First-principles data

Compound & Space group & Functional & Remark & Result & experimental value \\
\hline
AgBaCdCl$_6$ & #5 & r2SCAN+rVV10 & - & field gradient Vzz (Ag) -9.48 ×10²¹ V/m²; field gradient's asymmetry (Ag) 0.01; field gradient Vzz (Ba) -3.69 ×10²¹ V/m²; field gradient's asymmetry (Ba) 0.05; quadrupole coupling size (Ba) 21.0 MHz; highest NQR line (Ba) 10.5 MHz & - \\
Ag$_6$CaF$_{12}$ & #1 & DFT (r2SCAN) & - & bulk over shear modulus 3.85; longitudinal sound speed 3.43 km/s; transverse sound speed 1.51 km/s; mean sound speed 1.70 km/s; Debye temperature 205 K; minimum lattice thermal conductivity 0.59 W/(m K) & - \\
Ba$_2$Cd$_2$Cu$_2$S$_5$ & #12 & mBEEF & doubtful: it includes the strain energy of another functional's geometry & formation energy -1.18 eV per atom & - \\
ScS & P63/mmc & SCAN & - & volume 18.0 Å³ per atom & ScS (Fm-3m): volume = 17.23 Å³/atom (diffraction) \\
PtSrZn$_6$ & #123 & DFT (r2SCAN) & - & resistivity times mean free path along worst axis 16.3 ×10⁻¹⁶ Ω m² & - \\
Au$_4$P$_2$RbTl & #82 & r2SCAN+rVV10 shifted to the HSE06 gap & - & refractive index at long wavelengths 3.41; electronic permittivity 11.6; refractive index at 589 nm 3.77; birefringence at long wavelengths 0.684; birefringence at 589 nm 0.517; onset of direct absorption at 1 per μm 1.61 eV & - \\
CaGaPd$_4$Sn$_2$ & #166 & DFT (r2SCAN) & - & mean Bader basin volume (Ca) 14.2 Å³; mean Bader basin volume (Pd) 20.7 Å³; mean Bader basin volume (Ga) 12.1 Å³; mean Bader basin volume (Sn) 21.4 Å³ & - \\
S$_2$Se$_2$V$_5$ & #12 & DFT (r2SCAN) & - & bulk modulus 59 GPa & - \\